Y-Mg-Rh compound YMgRh₄ (F4̄3m, No. 216) / isotropic Eliashberg theory in r2SCAN / superconducting critical temperature Tc (isotropic Migdal–Eliashberg, r2SCAN) 1.6 K
Ru-Cu compound Ru₃Cu (P6̄m2, No. 187) / DFT (PBE) / density of electronic states g(E) within roughly 0.2 eV on either side of the Fermi level 0.730 states/eV per atom / ⟨vF⟩ 5.086 10⁵ m/s
beryllium zinc selenide (BeZnSe₂) (R3m, No. 160) / DFT (PBEsol) / volume per atom 19.6 Å³/atom
lead aluminum fluoride (PbAlF₅) (C2/m, No. 12) / r2SCAN+rVV10 / bulk modulus B0 64 GPa
U-Au-Bi compound UAu₂Bi₂ (P6₃/mmc, No. 194) / r2SCAN meta-GGA / E_f -0.21 eV per atom
CsCl-type MgPd (Pm3̄m, No. 221) / DFT (PBEsol) / density of electronic states g(E) within roughly 0.2 eV on either side of the Fermi level 0.450 states/eV per atom / ⟨vF⟩ 7.835 10⁵ m/s / orientationally averaged unscreened plasma frequency 7.569 eV / direction-averaged resistivity scaling figure of merit (ρ0λ) 8.105 10⁻¹⁶ Ω m²
CrBO₃ (Pnma, No. 62) / r2SCAN+U / D_calc 4.11 g/cc
epsilon-MoO₃, free-standing 2D crystal, 1 layer / vdW-DF2 / cleaving energy 0.39 J m-2
epsilon-InSe (P6̄m2, No. 187), free-standing 2D crystal, 1 layer / PET-OMAD-S+D3(BJ) (machine-learned potential) / cleaving energy 0.50 J m-2
Rb3ScCl6 (Fm-3m) / HSE06 hybrid DFT / calculated band gap Eg 5.75 eV
rock-salt YbO / r2SCAN meta-GGA / rigidity modulus 96 GPa / elastic modulus (E) 231 GPa
cesium thallium chloride (CsTlCl₂) (Fm3̄m, No. 225) / G0W0 with the Bethe-Salpeter equation (from r2SCAN) (remark: estimated for the indirect exciton, with the direct one at 5.78 eV) / calculated Eg^opt (G0W0+BSE) 5.45 eV
B1 CsCl / HSE06@PBE / calculated band gap Eg 6.29 eV; vs experiment: CsCl (CsCl type, Pm-3m): band gap 8.3 eV (mostly low-temperature values)
thorium cobalt germanide (ThCo₂Ge₂) (I4/mmm, No. 139) / r2SCAN meta-GGA / max. atomic moment 0.99 Bohr magnetons / net magnetization 0.25 T / absolute DOS spin polarization at EF 7 % / energy change from FM to the most stable non-FM ordering 8 meV per magnetic atom
CuAl2S4 (R3m), sheet, 2 layers / vdW-DF-cx / cleaving energy 0.86 J m-2
WOBr3 (Immm) / r2SCAN+rVV10 / E_f -1.08 eV per atom; vs experiment: WOBr3 (phase not stated): formation enthalpy -527 kJ/mol, or -1.09 eV/atom (single crystal)
zirconium titanium carbide (ZrTi₃C₄) (Pm3̄m, No. 221) / PET-OMAD-S (machine-learned potential) / Hill-averaged shear modulus GH 142.8 GPa / aggregate Young's modulus Y (VRH) 354.5 GPa / largest normal-mode wavenumber at the simulation cell's Brillouin-zone center 665.4 cm-1 / mixing energy relative to ZrC and TiC in the Fm3̄m structure 81.65 meV atom⁻¹ / ν (Hill average) 0.241 / vL (polycrystal) 8.747 km s⁻¹
HgMnTe (P4/nmm) / r2SCAN meta-GGA / D_calc 6.85 g/cc / energy relative to competing phases 41 meV atom⁻¹ / cohesion energy 2.35 eV per atom / density of states at the Fermi energy 0.20 per eV per atom
wurtzite AlN (P6₃mc, No. 186), at 4.5 GPa / MEAM (force field) / volume per atom 10.3 Å³/atom; vs experiment: AlN (P63mc) at ambient pressure: volume 10.43 Å³/atom (diffraction)
cesium nickel fluoride (CsNiF₆) (P1̄, No. 2) / r2SCAN+U / max. atomic moment 2.15 Bohr magnetons / net magnetization 0.45 T
hexagonal close-packed Mg / vdW-DF2 / density of electronic states g(E) within roughly 0.2 eV on either side of the Fermi level 0.389 states/eV per atom / ⟨vF⟩ 10.35 10⁵ m/s
MoSe2, doped with 10^19 cm⁻³ Nb, grown at 1100 °C with anion share 0.85 / VASP (PBEsol with hybrid band edges) / log10 hole carrier concentration (cm-3) 18.06 / acceptor level EA 0.147 eV / base-10 logarithm of the equilibrium solubility in cm⁻³ 20.66 / supersaturation of the dopant -0.949 eV
PtCu (P63/mmc) / r2SCAN meta-GGA / magnetization M 0.00 Bohr magnetons per atom
AlB2-type ZrB₂ (P6/mmm, No. 191), at 7.5 GPa / WC / density of electronic states g(E) within roughly 0.2 eV on either side of the Fermi level 0.100 states/eV per atom